LiSr4BiTe3 (Pbcm) by DD-RSH-CAM with spin-orbit coupling => theoretical band gap 1.70 eV
CdPt(PO4)2 (C2/m) by DFT-r2SCAN => energy separation between the two highest valence bands 0.62 eV
BiOCl on PtSeS by HSE06 with r²SCAN's spin-orbit shift => theoretical band gap Eg of PtSeS 2.11 eV, theoretical band gap Eg of BiOCl 3.51 eV
MgCdSn2As4 (I-4) by GW (G0W0 from r²SCAN) => theoretical band gap 0.90 eV
KO8 (P1) by r²SCAN+rVV10 shifted to the HSE06 gap => static refractive index n(0) 2.36, high-frequency dielectric constant 5.55, long-wavelength refractive-index anisotropy 0.876, optical anisotropy Δn (589 nm) 1.036, direct-transition absorption onset at α = 1 × 10⁴ cm⁻¹ 0.80 eV
Heusler SnCo2Ti by DFT-r2SCAN => mass per unit volume 8.504 g/cc, mean nearest-neighbor separation 2.623 Å, unit-cell parameter a 6.057 Å, average of the 8 shortest interatomic distances from the Ti site 2.623 Å; vs experiment: density 8.49 g/cm³ (AlCu2Mn type, X-ray density), a = 6.066 Å (L2_1 Heusler, 300 K)
Ni6CrO8 (Fm-3m) by r²SCAN+U => shear elastic modulus 91 GPa, Young modulus 234 GPa
GeSb2Te4 (Pbam) by HSE06+SOC => intrinsic c-axis thermopower at 300 K 139 μV K⁻¹, intrinsic c-axis thermopower at 600 K 33 μV K⁻¹, intrinsic c-axis thermopower at 900 K -21 μV K⁻¹
Al5N4P (Imm2) by DFT-HSE06 => lowest zone-centre optic mode frequency (negative when imaginary) 156.1 cm^-1
BaAu8Zn4 (I4/mmm) by DFT-r2SCAN => imaginary part of the interband dielectric function at 0.5 eV 91, imaginary part of the interband dielectric function at 0.75 eV 85, imaginary part of the interband dielectric function at 1 eV 61, imaginary part of the interband dielectric function at 1.25 eV 40, imaginary part of the interband dielectric function at 1.5 eV 26, imaginary part of the interband dielectric function at 2 eV 15
Pd3ScSr2As4 (P-4m2) by DFT-r2SCAN => wavelength of the dip in reflectivity 700 nm, reflectivity at the dip wavelength 32 %
AgErS2 (I41md) by HSE06+D3 => formation energy -1.55 eV per atom
Cu4Sr5 (P63/mcm) by DFT-r2SCAN => optical absorption per unit volume of a small spherical particle in water between 400 and 700 nm 42 μm²/μm³, optical absorption per unit volume of a small spherical particle in water between 700 and 1350 nm 5.5 μm²/μm³
In2ZnAg (R-3m), +2.4% biaxial strain in the (0001) plane by DFT-PBEsol (remark: doubtful) => mean magnitude of the group velocity on the Fermi surface 9.602 10⁵ m/s
Hg2RbI (Cmcm) by r²SCAN+rVV10 shifted to the HSE06 gap => index of refraction for a-polarized light (589 nm) 4.23, n (E ∥ b, λ = 589 nm) 2.79, refractive index n in the crystallographic c direction at λ = 589 nm 4.20
Y2ZnAl3 (P63/mmc) by DFT-r2SCAN => average interband ε₂ between 800 and 2500 nm 32
HfTiP2 (P-3m1) by DFT-r2SCAN => DOS at EF with SOC 0.32 per eV per atom, cohesive energy Ec including the spin-orbit interaction 5.73 eV per atom
GeSiO4 (P2/c) by DFT-r2SCAN => mass per unit volume 5.45 g/cc, signed distance to the hull of all other phases (positive above) 124 meV atom⁻¹, E_coh 5.61 eV per atom
KBiW2O8 (potassium bismuth tungstate) (I-4) by DFT-PBEsol => lowest zone-centre optic mode frequency (negative when imaginary) 23.71 cm^-1, ε∞ (isotropic average) 4.754, static refractive index n(0) averaged over directions 2.180, double refraction (ne − no) -0.063
CrIn2ZnO6 (P1) by r²SCAN+U => NV (300 K) 3e+20 cm^-3, VB1–VB2 splitting in the spin channel of the VBM 0.13 eV, energy offset to the valence-band maximum of the other spin channel 0.45 eV
Al4PtPd3Ca2 (P-4m2) by DFT-r2SCAN => width of the hyperbolic region 0.00 eV, average interband ε₂ between 800 and 2500 nm 47
Al2YB28 (P1) by r²SCAN shifted to the HSE06 gap => static refractive index n(0) 3.81, high-frequency dielectric constant 14.6, real refractive index (589 nm) 3.19, long-wavelength refractive-index anisotropy 0.743, optical anisotropy Δn (589 nm) 0.490, direct-transition absorption onset at α = 1 × 10⁴ cm⁻¹ 0.54 eV
PdKCsTe2 (Imm2) by r²SCAN+rVV10 => electron effective mass mn* (density of states) 2.0 m₀, 300 K effective density of conduction-band states NC 7.1e+19 cm^-3, energy of the next conduction band above the lowest one 2.21 eV, effective hole mass 0.68 m₀, mh* (DOS) 0.94 m₀, NV (300 K) 2.3e+19 cm^-3
PuPtPb2O6 (C2/m) by DFT-r2SCAN => electron effective mass mn* (density of states) 10 m₀, 300 K effective density of conduction-band states NC 8.4e+20 cm^-3, spacing of the two lowest conduction bands in the spin channel of the CBM 0.00 eV, effective hole mass 2.1 m₀, mh* (DOS) 3.5 m₀, NV (300 K) 1.7e+20 cm^-3
Mn3O(SeO3)3 (C2/m) by r²SCAN+U => elastic tensor component C44 32.8 GPa, elastic tensor component C55 22.4 GPa, elastic tensor component C66 21.6 GPa, elastic tensor component C15 -0.8 GPa, elastic tensor component C25 4.1 GPa, elastic tensor component C35 -3.3 GPa
C3H7N2NaO5 (P212121) by r²SCAN+rVV10 => energy separation between the two highest valence bands 0.00 eV
Al2CuPt9 (P4/mmm) by DFT-r2SCAN => imaginary part of the interband dielectric function at 3 eV 12, imaginary part of the interband dielectric function at 5 eV 5.6
narsarsukite (TiNa2Si4O11) by DFT-r2SCAN => E above hull 11 meV atom⁻¹, E_coh 6.08 eV per atom, mass per unit volume 2.82 g/cc; vs experiment: density 2.75 g/cm³ (narsarsukite)
DyCe3Rb4S8 (R-3m) by DFT-HSE06 (remark: 4f levels left out) => theoretical band gap 2.93 eV
Ga3Sr3SbSi2O14 (P321), substitutional Sn impurity at the Ga site (SnGa), in the growth that favours it most by r²SCAN with HSE06 band edges => formation energy in the +1 charge state with the Fermi level at the valence band maximum -2.99 eV, formation energy in the -1 charge state with the Fermi level at the valence band maximum 6.12 eV
O (oxygen) (Cmme) by rVV10 (remark: doubtful: it relaxed to a cell whose proportions differ from the given one's by over 8%; without LO-TO splitting) => highest Γ-point phonon frequency 1490 cm^-1
IrSrAs2 (Cmcm) by r²SCAN, with independent particles => extinction coefficient κ of the film at a wavelength of 248 nm 1.70, thin-film refractive index (n) at λ = 248 nm 2.23